Computed values

| compound | space group | system | experiment | functional | result |
|---|---|---|---|---|---|
| monoclinic C10H5Ag2N3O4 | #9 | - | - | r2SCAN+rVV10 | valence-band hole effective mass at an angle of 9° to the reciprocal axis a* 1.3 mₑ; hole eff. mass (9° from c) 1.7 mₑ; hole effective mass along b 37 mₑ |
| trigonal SnAlSbO6 | #163 | point defect F_O, in the growth limit that most favours this defect | - | r2SCAN with HSE06 band edges | defect formation energy of the +1 charge state for EF at the valence band edge -2.00 eV; defect formation energy of the 0 charge state for EF at the valence band edge 1.53 eV |
| CsFeBr4 | Pnma | - | volume = 36.72 Å³/atom (299 K, diffraction) | r2SCAN+U+rVV10 | volume 36.6 Å^3/atom |
| tetragonal MoTaN | #129 | - | - | rev-vdW-DF2 | net magnetic moment μ 0.00 μ_B/atom |